Values from experiment

formula	volume of the conventional unit cell (measured) [Å³]
DyFe3(BO3)4 (R32, hexagonal axes, Z = 3, 293 K, diffraction structure refinement in R32)	596
K2Cr3O10 (P21/c, 60 atoms per cell, diffraction)	984
Sc2MnS4 (Fd-3m, Z = 8, 295 K, X-ray powder diffraction)	1200
Zr4Al3 (P6/mmm, Z = 1)	138